Calculated properties

## W₂SrBaO₈ (I-4m2)
r²SCAN results
Pugh ratio (K/G): 3.47
longitudinal speed of sound: 3.92 km/s
transverse acoustic velocity: 1.79 km/s
Debye-averaged speed of sound: 2.02 km/s
T_D: 229 K
minimum lattice thermal conductivity: 0.60 W/mK

## melt-quenched amorphous Sc₄₀O₆₀, substitutional hafnium impurity at the scandium site
HSE results
remark: this method failed its lab check; a learned potential made the glass
SD of the (+1/0) level above E_V over sites: 0.12 eV
SD of the (0/-1) level above E_V over sites: 0.30 eV

## CrFeAs (F-43m)
r²SCAN results
average atomic basin volume of chromium from Bader analysis: 12.0 Å3
average atomic basin volume of iron from Bader analysis: 12.5 Å3
average atomic basin volume of arsenic from Bader analysis: 21.0 Å3

## PNO (I2₁2₁2₁), under biaxial strain of -1% in the (010) plane
GGA-PBEsol results
average volume per atom: 12.4 A^3/atom

## IrYC (P4₂/mmc)
r²SCAN results
remark: metallic, and in good metals electrons carry most of the heat
Pugh ratio (K/G): 2.34
longitudinal speed of sound: 4.90 km/s
transverse acoustic velocity: 2.56 km/s
Debye-averaged speed of sound: 2.86 km/s
T_D: 334 K
minimum lattice thermal conductivity: 0.86 W/mK

## aluminium trichloride (AlCl₃) (C2/m), (0 1 0) surface, terminated by 2 Cl, with Al beneath, from the bulk band edges
HSE results
surface IP: 9.92 eV

## NiInLa₂B₂N₂ (P-4m2)
PBEsol+DMFT results
largest lasting magnetic moment of any d shell in the paramagnetic regime: 0.071 Bohr magnetons
largest instantaneous d-shell moment m_inst: 1.007 Bohr magnetons
quasiparticle mass enhancement: 1.124

## Bi₂MgCaBa (Cmc2₁), conduction-band electrons
r2SCAN+SOC results
remark: The undoped crystal's own electrons and holes change the coefficient by 10 μV/K or more up to 10¹⁸ per cm³ at 300 K, up to 10¹⁹ at 600 K and up to 10²⁰ at 900 K, and the second set's often at heavier doping and lower temperature too. Those values hang on the gap, and on giving electrons and holes the same relaxation time. r2SCAN usually makes a gap too narrow. HSE06 gives these bands a gap of 0.11 eV
absolute Seebeck coefficient S(T = 900 K) at doping level N = 1e+19 cm⁻³: -70 μV/K
absolute Seebeck coefficient S(T = 900 K) at doping level N = 1e+20 cm⁻³: -150 μV/K
absolute Seebeck coefficient S(T = 900 K) at doping level N = 1e+21 cm⁻³: -74 μV/K

## Mn₃FeP₆O₂₄ (R3)
r2SCAN+U results
worst-axis ρ_0λ: 135 ×10⁻¹⁶ Ω m²
spin polarization P of the electric current: 100 %

## RTP (RTP)
vdW-DF-cx results
formation energy: -2.71 eV per atom

## AlNbP₂O₁₂S (Cc)
r²SCAN results
lattice vibrational free energy at 50 K: 98 meV atom⁻¹
lattice vibrational free energy at 100 K: 97 meV atom⁻¹
lattice vibrational free energy at 200 K: 90 meV atom⁻¹
lattice vibrational free energy at 298 K: 77 meV atom⁻¹
lattice vibrational free energy at 600 K: 7 meV atom⁻¹
lattice vibrational free energy at 1000 K: -136 meV atom⁻¹

## bismuth orthoniobate (BiNbO₄) (C2/c)
r²SCAN results
elastic constant C11: 245 GPa
elastic constant C12: 50.5 GPa
elastic constant C13: 52.6 GPa
elastic constant C22: 162 GPa
elastic constant C23: 92.4 GPa
elastic constant C33: 222 GPa

## Cu₂PdPt (Fm-3m)
EAM (force field) results
elastic tensor component C11: 129.4 GPa
elastic tensor component C12: 155.2 GPa
elastic tensor component C44: 83.07 GPa

## pyrochlore Bi₂Ir₂O₇(100)/tetragonal NiSi₃P₄(100) interface
r2SCAN+rVV10 results
minimum atom–atom distance between film and substrate: 1.54 Å

## Pd₃MnMg₂(10-10) slab (P-3m1), film thickness 3.8 Å
HSE results
remark: not the ground state; doubtful: the result may have an error that comes from the set-up or the analysis
highest spin moment of any atom: 4.476 Bohr magnetons

## Cd3TeS2 (Fdd2)
G0W0 from r2SCAN results
theoretical G₀W₀ quasiparticle band gap: 1.91 eV

## cubic Li₂Te(110)/tetragonal CuGaSe₂(110) interface
r2SCAN+rVV10 results
work of interfacial separation: 0.365 J/m2
minimum atom–atom distance between film and substrate: 2.70 Å
interface dipole potential step ΔV: -0.717 eV

## PtP₂S₆ (C2)
r2SCAN and r2SCAN+rVV10 results
remark: signs depend on the cell's orientation
r61: -3.04 pm/V
r12: -2.97 pm/V
r22: 2.63 pm/V
r32: -0.60 pm/V
r43: -0.35 pm/V
r41: -0.22 pm/V

## elemental iron (Fe) (Fm-3m), at 2.5 GPa
DFT-LDA results
remark: doubtful
average volume per atom: 9.6 A^3/atom
lab value: Fe (Fm-3m) at ambient pressure: volume = 11.58 Å³/atom (diffraction)

## LiZrRuP (F-43m)
HSE results
theoretical minimum vertical band gap: 2.655 eV
hole effective mass m_h* harmonically averaged over directions: 0.586 m_e

## SrLa2RhO6 (P21/c)
r²SCAN results
electron density-of-states effective mass: 7.8 m_e
N_C (300 K): 5.5e+20 cm⁻³
splitting between the lowest CB and the next like-spin CB: 0.00 eV
spin splitting between the conduction band edges: 1.87 eV
hole effective mass: 2.7 m_e
valence-band density-of-states effective mass: 1.6 m_e

## ZnCaBaP₂ (Cmc2₁), absolute temperature 600 K
r2SCAN+rVV10 results
phonon frequency below which 50% of the heat is carried for a grain size of 100 nm: 51 cm^-1
phonon frequency below which 90% of the heat is carried for a grain size of 100 nm: 138 cm^-1

## B1 rubidium chloride
PET-MAD, Reuss's bound at 300 K, on a structure that the potential relaxed and DFT didn't results
incompressibility: 14 GPa
lab value: bulk modulus = 15.6 GPa (NaCl structure, 298 K, adiabatic)

## Cs3KCdCl6 (R-3c)
r2SCAN+rVV10 results
convex hull distance ΔE_hull: 0.0 meV atom⁻¹
cohesive energy per atom: 3.26 eV per atom
theoretical density: 3.45 g/cm3

## C₁₄H₂₄FeKN₈ (I4/m)
HSE results
theoretical minimum direct band gap: 3.13 eV

## 1T-PtTe₂(0001)/enargite Cu₃AsS₄(010) interface
r2SCAN+rVV10 results
minimum atom–atom distance between film and substrate: 2.75 Å
interface dipole potential step ΔV: -0.303 eV

## Cu₂Mg₂Ca₃Sb₄ (P-3m1)
r2SCAN+rVV10 results
convex hull distance ΔE_hull: 13 meV atom⁻¹
cohesive energy per atom: 3.52 eV per atom
theoretical density: 4.71 g/cm3
formation enthalpy with spin-orbit coupling: -0.814 eV per atom

## beta-dimagnesium diphosphate
r²SCAN results
remark: has imaginary modes
most imaginary phonon frequency: -28 cm^-1
frequency of the highest phonon mode: 1244 cm^-1
ω_LO,max at Γ: 1244 cm^-1

## Al₅Si (Cm)
r²SCAN results
reflectance (λ = 450 nm): 93 %
reflectance (λ = 550 nm): 93 %
reflectance (λ = 633 nm): 93 %
reflectance (λ = 650 nm): 93 %

## Fe₅O₇(2 0 1) slab (C2/m), terminated by a half-occupied layer of O, with FeO beneath
r²SCAN results
WF: 5.55 eV

## RuPSe (P2₁/c), phosphorus vacancy
r2SCAN with HSE06 band edges results
remark: further charges may be stable
number of unpaired electrons in the 0 charge state: 1
number of unpaired electrons in the -1 charge state: 0.00

## WTa (R3)
SG4 results
DOS near E_F (about ±0.4 eV): 0.895 states/eV per atom
enthalpy of mixing ΔH_mix with respect to pure Pm-3n tantalum and Pm-3n tungsten: -6.825 meV atom⁻¹